Compound	Space group	Case	lab value	Theory	Result
GdLuCu2Se4	P21/m	-	-	r2SCAN+rVV10	density 7.06 g/cm³; energy above competing phases 29 meV/atom; cohesive energy 4.86 eV/atom
CdZnGeSe4	I-4	-	-	r2SCAN+rVV10	static dielectric constant 10
PtInI7	P-1	-	-	HSE06 hybrid DFT	calculated band gap 1.5 eV
Sc2ClF5	Amm2	-	-	r2SCAN+rVV10	shear modulus 19.5 GPa; Young's modulus 52.2 GPa
Be4WO7	F-43m	-	-	r2SCAN meta-GGA	formation energy -2.7 eV per atom
L11 PtCu	R-3m	at 6 GPa	-	DFT (PBE)	density of states within about 0.2 eV of the Fermi level 0.416 states/eV per atom; mean Fermi velocity 7.549 10⁵ m/s
Sc2GaN3	I4/mmm	-	-	DFT (PBEsol)	lattice constant a 3.121 Å; lattice constant c 13.14 Å; density 5.233 g/cm³; mean distance to the nearest neighbour 2.151 Å; shortest distance from Sc to its first shell of neighbours 2.146 Å; longest distance from Sc to its first shell of neighbours 2.265 Å
Ba2CuOsO6	I4/mmm	-	-	r2SCAN meta-GGA	density 7.77 g/cm³; energy above competing phases 9 meV/atom; cohesive energy 5.26 eV/atom; states at Fermi level 0.61 per eV per atom
Na2PdBr6	P-31m	-	-	rev-vdW-DF2	volume 30 Å³ per atom
Hf3Ta2	R-3m	-	-	r2SCAN meta-GGA	formation energy 0.2 eV per atom
K2MgNiF6	P4/mmm	-	-	r2SCAN+rVV10	volume 13 Å³ per atom
hcp Cd	-	-	volume = 21.59 Å³/atom (diffraction)	DFT (PBE)	volume 22 Å³ per atom